When Ge1 H2 La2 [No. 164] is calculated with hybrid DFT (HSE06), the theoretical energy gap is 0.1 eV. When As4 Ga3 In5 Sb4 [No. 160] is calculated with TASK, the theoretical energy gap is 0.0 eV. When Ga1 O6 Os1 Sr2 [No. 225] is calculated with hybrid DFT (HSE06), the theoretical energy gap is 2.0 eV. We ran hybrid DFT (HSE06) on Ca1 F6 Sr2 [No. 71] and found that its theoretical energy gap is 9.1 eV. When Cl8 Ga2 Rb1 Tl1 [No. 148] is calculated with hybrid DFT (HSE06), the theoretical energy gap is 5.9 eV. When Br6 Hg2 Sr1 [No. 12] is calculated with hybrid DFT (HSE06), the theoretical energy gap is 2.4 eV. When Ag1 K1 Pu2 S4 [No. 63] is calculated with hybrid DFT (HSE06), the theoretical energy gap is 1.8 eV. When Ag2 As1 S4 Zn1 [No. 82] is calculated with DFT (PBEsol), the theoretical energy gap is 0.0 eV. When RhSb2 [P21/c] is calculated with DFT (LDA), the theoretical energy gap is 0.0 eV. When Ti3Fe2Rh [P4/mmm] is calculated with DFT (r2SCAN), the theoretical energy gap is 0.0 eV. We ran HSE12s on Ba3Sr3Pb2SbGe3 [C2] (+2% biaxial strain in the (010) plane, other dimensions held) and found that its theoretical energy gap is 0.0 eV. We ran DFT (r2SCAN) on Co2Ni3Pt4 [C2/m] and found that its theoretical energy gap is 0.0 eV. When F3 Mg1 O3 Sn1 V1 [No. 31] is calculated with hybrid DFT (HSE06), the theoretical energy gap is 2.7 eV. We ran hybrid DFT (HSE06) on Mn3 S8 Ta2 [No. 55] and found that its theoretical energy gap is 0.0 eV. When Nb2RuCo3 [R-3m] (+1.5% biaxial strain in the (0001) plane) is calculated with SCAN, the theoretical energy gap is 0.0 eV. When Te4 Ti5 [No. 87] (NSP calculation) is calculated with r2SCAN+rVV10, the theoretical energy gap is 0.0 eV. We ran DFT (r2SCAN) on half-Heusler HfCoSb [F-43m] and found that its theoretical energy gap is 1.3 eV. When Cr1 K1 O6 Os1 [No. 149] is calculated with hybrid DFT (HSE06), the theoretical energy gap is 1.2 eV. We ran r2SCAN+SOC on the C3 P1 Zr4 (11-20) surface [No. 166] (6.7 Å thick film) and found that its theoretical energy gap is 0.0 eV. We ran hybrid DFT (HSE06) on Al1 F4 H2 O2 Sc1 [No. 74] and found that its theoretical energy gap is 7.2 eV. Measurements on CdSiO3 (P21/c) find a band gap of 5.1 eV (powder, 10 K, synchrotron UV-VUV luminescence excitation edge). When cadmium metasilicate (CdSiO3) [No. 148] is calculated with DFT (LDA), the theoretical energy gap is 2.7 eV. We ran hybrid DFT (HSE06) on a randomly mixed alloy of AgIn0.65Al0.35Te2 [No. 122] and found that its theoretical energy gap is 1.3 eV. We ran hybrid DFT (HSE06) on indium vanadate (InVO4) [No. 63] ((001)-plane biaxial strain: +2%) and found that its theoretical energy gap is 4.7 eV. We ran DD-r2SCANH with spin-orbit coupling on Ag1 In3 K2 Se6 [No. 15] (structure from r2SCAN with the rVV10 vdW correction) and found that its theoretical energy gap is 2.6 eV.